DFT results

Compound; Space group; System; Functional; Result; lab value
trigonal CdHgZnTe3; No. 156; -; GGA-PBEsol; "Hill-averaged shear modulus GH 16.49 GPa; VRH-averaged elastic modulus E 44.00 GPa; second-order elastic constant C11 68.67 GPa; second-order elastic constant C12 32.15 GPa; second-order elastic constant C13 29.69 GPa"; -
2H-ZnS; -; +0.5% uniaxial strain along [0001]; GGA-PBEsol; "Hill-averaged shear modulus GH 33.98 GPa; VRH-averaged elastic modulus E 89.09 GPa; second-order elastic constant C11 126.5 GPa; second-order elastic constant C12 59.94 GPa; second-order elastic constant C13 45.92 GPa"; unstrained ZnS (P63mc): shear modulus 33.3 GPa (single crystal), Young's modulus 87.3 GPa (single crystal), C11 131.2 GPa, C12 59 GPa (single crystal, ultrasonic), C13 50.9 GPa
Al3NP2; Imm2; -; PET-OMat-S (machine-learned potential); "Hill-averaged shear modulus GH 56.77 GPa; VRH-averaged elastic modulus E 143.4 GPa; νH 0.263; Vickers hardness predicted by an empirical model 8.573 GPa; vL (polycrystal) 8.252 km s⁻¹; transverse wave speed cT in a polycrystalline solid 4.682 km s⁻¹"; -
antifluorite K2O; -; -; PET-OMAD-S (machine-learned potential); "Hill-averaged shear modulus GH 12.49 GPa; VRH-averaged elastic modulus E 32.98 GPa; second-order elastic constant C11 63.06 GPa; second-order elastic constant C12 14.32 GPa; second-order elastic constant C44 7.71 GPa; νH 0.320"; -
L21 HfNi2Al; -; -; PET-OMAD-S (machine-learned potential); "Hill-averaged shear modulus GH 47.47 GPa; VRH-averaged elastic modulus E 129.5 GPa; second-order elastic constant C11 213.3 GPa; second-order elastic constant C12 131.5 GPa; second-order elastic constant C44 52.43 GPa; νH 0.364"; -
CaCu5-type YCu5; P6/mmm; -; PET-OMAD-S (machine-learned potential); "Hill-averaged shear modulus GH 45.95 GPa; VRH-averaged elastic modulus E 121.4 GPa; second-order elastic constant C11 169.6 GPa; second-order elastic constant C12 81.58 GPa; second-order elastic constant C13 80.57 GPa; second-order elastic constant C33 194.2 GPa"; -
2H-Si; -; +1% uniaxial strain along [11-20]; GGA-PBEsol; "Hill-averaged shear modulus GH 60.45 GPa; VRH-averaged elastic modulus E 148.7 GPa; E_strained − E_unstrained 1.018 meV/atom; σ_uniaxial (tensile > 0) 1.630 GPa; νH 0.230; vL (polycrystal) 8.623 km s⁻¹"; "unstrained Si (Fd-3m): shear modulus 64.1 GPa, Young's modulus 163 GPa, longitudinal speed of sound 8.929 km/s (298 K, quasi-isotropic); unstrained Si (diamond, Fd-3m): Poisson's ratio 0.27 (single crystal, 300 K)"
cubic ordered Ba0.75Sr0.25S; No. 221; -; PET-OMAD-S (machine-learned potential); "Hill-averaged shear modulus GH 25.74 GPa; VRH-averaged elastic modulus E 64.83 GPa; largest normal-mode wavenumber at the simulation cell's Brillouin-zone center 187.1 1/cm; energy relative to the composition-weighted average of BaS and SrS in their Fm-3m forms 23.70 meV/atom; νH 0.260; vL (polycrystal) 4.323 km s⁻¹"; -
Mg2Si; Fm-3m; -; GGA-PBEsol; "Hill-averaged shear modulus GH 46.86 GPa; VRH-averaged elastic modulus E 110.2 GPa; second-order elastic constant C11 119.7 GPa; second-order elastic constant C12 24.96 GPa; second-order elastic constant C44 46.51 GPa; νH 0.175"; shear modulus 47.6 GPa (single crystal, isotropic average of measured single-crystal elastic constants), Young's modulus 117.7 GPa, C11 121 GPa, C12 22 GPa, C44 46.4 GPa, Poisson's ratio 0.18
trigonal Ga3P2As; No. 156; -; PET-OMAD-S (machine-learned potential); "Hill-averaged shear modulus GH 42.84 GPa; VRH-averaged elastic modulus E 107.6 GPa; second-order elastic constant C11 138.3 GPa; second-order elastic constant C12 45.13 GPa; second-order elastic constant C13 35.91 GPa; second-order elastic constant C33 149.3 GPa"; -
NbMo3N4; P-6m2; -; MACE-MPA-0 (machine-learned potential); "Hill-averaged shear modulus GH 194.7 GPa; VRH-averaged elastic modulus E 501.5 GPa; second-order elastic constant C11 623.4 GPa; second-order elastic constant C12 255.5 GPa; second-order elastic constant C13 244.0 GPa; second-order elastic constant C33 837.7 GPa"; -
hexagonal Hf6AlBSb; No. 174; -; PET-OMat-S (machine-learned potential); "Hill-averaged shear modulus GH 73.91 GPa; VRH-averaged elastic modulus E 184.2 GPa; second-order elastic constant C11 213.6 GPa; second-order elastic constant C12 60.45 GPa; second-order elastic constant C13 89.01 GPa; second-order elastic constant C33 184.5 GPa"; -
Heusler YPd2Sn; -; -; PET-OMAD-S (machine-learned potential); "Hill-averaged shear modulus GH 27.09 GPa; VRH-averaged elastic modulus E 75.37 GPa; second-order elastic constant C11 142.7 GPa; second-order elastic constant C12 101.8 GPa; second-order elastic constant C44 32.73 GPa; νH 0.391"; -
NaI; Fm-3m; -; LDA; "Hill-averaged shear modulus GH 10.73 GPa; VRH-averaged elastic modulus E 27.48 GPa; second-order elastic constant C11 44.73 GPa; second-order elastic constant C12 8.87 GPa; second-order elastic constant C44 7.51 GPa; νH 0.280"; shear modulus 8.6 GPa (rock salt, single crystal, 295 K, Hill average of single-crystal constants, ultrasonic pulse), Young's modulus 22 GPa, C11 30.07 GPa (300 K), C12 9.12 GPa (single crystal, 300 K), C44 7.33 GPa (cubic, single crystal), Poisson's ratio 0.28
NiAs-type PdSb; -; -; PET-OMAD-S (machine-learned potential); "Hill-averaged shear modulus GH 28.88 GPa; VRH-averaged elastic modulus E 79.78 GPa; second-order elastic constant C11 139.0 GPa; second-order elastic constant C12 102.2 GPa; second-order elastic constant C13 90.37 GPa; second-order elastic constant C33 164.9 GPa"; -
rhombohedral LiOs2AgO6; No. 155; -; PET-OMat-S (machine-learned potential); "Hill-averaged shear modulus GH 70.98 GPa; VRH-averaged elastic modulus E 187.8 GPa; second-order elastic constant C11 289.2 GPa; second-order elastic constant C12 126.2 GPa; second-order elastic constant C13 137.6 GPa; second-order elastic constant C33 220.0 GPa"; -
cubic ordered AlAs0.25P0.75; No. 215; -; GFN1-xTB (tight binding); "Hill-averaged shear modulus GH 35.77 GPa; VRH-averaged elastic modulus E 91.62 GPa; largest normal-mode wavenumber at the simulation cell's Brillouin-zone center 379.9 1/cm; energy relative to the composition-weighted average of AlP and AlAs in their F-43m forms -21.69 meV/atom; νH 0.281; Vickers hardness predicted by an empirical model 5.401 GPa"; -
tetragonal LiCu; No. 123; -; PET-OMAD-S (machine-learned potential); "Hill-averaged shear modulus GH 15.47 GPa; VRH-averaged elastic modulus E 42.57 GPa; largest normal-mode wavenumber at the simulation cell's Brillouin-zone center 465.0 1/cm; νH 0.376; vL (polycrystal) 4.048 km s⁻¹; transverse wave speed cT in a polycrystalline solid 1.806 km s⁻¹"; -
rutile-type MgH2; -; -; GGA-PBEsol; "Hill-averaged shear modulus GH 32.68 GPa; VRH-averaged elastic modulus E 80.97 GPa; second-order elastic constant C11 68.72 GPa; second-order elastic constant C12 41.12 GPa; second-order elastic constant C13 31.12 GPa"; -
rhombohedral LiAsH6; No. 148; -; PET-MAD-S 1.6+D3(BJ) (machine-learned potential); "Hill-averaged shear modulus GH 12.02 GPa; VRH-averaged elastic modulus E 27.94 GPa; second-order elastic constant C11 33.11 GPa; second-order elastic constant C12 -1.01 GPa; second-order elastic constant C13 5.76 GPa; second-order elastic constant C33 38.55 GPa"; -
CsNa3I4; Pm-3m; -; GGA-PBEsol; "Hill-averaged shear modulus GH 6.22 GPa; VRH-averaged elastic modulus E 16.18 GPa; largest normal-mode wavenumber at the simulation cell's Brillouin-zone center 128.8 1/cm; νH 0.301; vL (polycrystal) 2.470 km s⁻¹; transverse wave speed cT in a polycrystalline solid 1.317 km s⁻¹"; -
KI; Fm-3m; at 3 GPa; GGA-PBE; "Hill-averaged shear modulus GH 7.93 GPa; VRH-averaged elastic modulus E 21.45 GPa; second-order elastic constant C11 58.39 GPa; second-order elastic constant C12 6.93 GPa; second-order elastic constant C44 2.58 GPa"; "KI (Fm-3m) at ambient pressure: Young's modulus 14 GPa, C11 27.6 GPa (295 K); KI (rock salt, Fm-3m) at ambient pressure: shear modulus 5.91 GPa (single crystal, 300 K, Hill average of single-crystal constants, ultrasonic pulse); KI (rocksalt, Fm-3m) at ambient pressure: C12 4.3 GPa, C44 3.69 GPa"
cubic TiNbMoAl; No. 216; -; SevenNet-0 (machine-learned potential); "Hill-averaged shear modulus GH 16.67 GPa; VRH-averaged elastic modulus E 48.27 GPa; second-order elastic constant C11 167.5 GPa; second-order elastic constant C12 146.7 GPa; second-order elastic constant C44 22.86 GPa; νH 0.448"; -
trigonal HfTi2N3; No. 164; -; SevenNet-0 (machine-learned potential); "Hill-averaged shear modulus GH 116.7 GPa; VRH-averaged elastic modulus E 307.0 GPa; second-order elastic constant C11 427.7 GPa; second-order elastic constant C12 187.1 GPa; second-order elastic constant C13 225.2 GPa; second-order elastic constant C33 369.4 GPa"; -
CsCl-type SiRu; Pm-3m; -; PET-OMAD-S (machine-learned potential); "Hill-averaged shear modulus GH 113.6 GPa; VRH-averaged elastic modulus E 295.8 GPa; second-order elastic constant C11 455.3 GPa; second-order elastic constant C12 146.8 GPa; second-order elastic constant C44 92.35 GPa; νH 0.302"; -
trigonal AuGaAlP3; No. 156; -; PET-OMat-S (machine-learned potential); "Hill-averaged shear modulus GH 28.27 GPa; VRH-averaged elastic modulus E 75.76 GPa; second-order elastic constant C11 125.7 GPa; second-order elastic constant C12 56.56 GPa; second-order elastic constant C13 52.15 GPa; second-order elastic constant C33 136.6 GPa"; -
cubic Hf4C3N; No. 221; -; GGA-PBEsol; "Hill-averaged shear modulus GH 206.4 GPa; VRH-averaged elastic modulus E 491.4 GPa; largest normal-mode wavenumber at the simulation cell's Brillouin-zone center 595.3 1/cm; energy relative to the composition-weighted average of HfC and HfN in their Fm-3m forms -51.36 meV/atom; νH 0.191; vL (polycrystal) 6.399 km s⁻¹"; -
trigonal InBPSb; No. 156; -; GGA-PBEsol; "Hill-averaged shear modulus GH 47.48 GPa; VRH-averaged elastic modulus E 118.3 GPa; second-order elastic constant C11 145.1 GPa; second-order elastic constant C12 42.59 GPa; second-order elastic constant C13 29.82 GPa"; -
TiSiC2; P-4m2; -; PET-OMat-S (machine-learned potential); "Hill-averaged shear modulus GH 49.49 GPa; VRH-averaged elastic modulus E 135.5 GPa; second-order elastic constant C11 327.6 GPa; second-order elastic constant C12 50.22 GPa; second-order elastic constant C13 128.7 GPa; second-order elastic constant C33 286.9 GPa"; -
hexagonal Pt6Ge2Si; No. 174; -; PET-OMat-S (machine-learned potential); "Hill-averaged shear modulus GH 21.85 GPa; VRH-averaged elastic modulus E 62.99 GPa; second-order elastic constant C11 204.8 GPa; second-order elastic constant C12 191.5 GPa; second-order elastic constant C13 156.0 GPa; second-order elastic constant C33 200.9 GPa"; -
Cs3RbPd2C4; Cm; -; PET-OMAD-S (machine-learned potential); "Hill-averaged shear modulus GH 11.86 GPa; VRH-averaged elastic modulus E 31.68 GPa; largest normal-mode wavenumber at the simulation cell's Brillouin-zone center 1817 1/cm; energy relative to the composition-weighted average of Rb2PdC2 and Cs2PdC2 in their P-3m1 forms 2.358 meV/atom; νH 0.335; vL (polycrystal) 3.267 km s⁻¹"; -
tetragonal NbRuPtTi; No. 99; -; PET-MAD-S 1.6 (machine-learned potential); "Hill-averaged shear modulus GH 56.68 GPa; VRH-averaged elastic modulus E 154.5 GPa; second-order elastic constant C11 247.3 GPa; second-order elastic constant C12 136.4 GPa; second-order elastic constant C13 165.3 GPa; second-order elastic constant C33 273.1 GPa"; -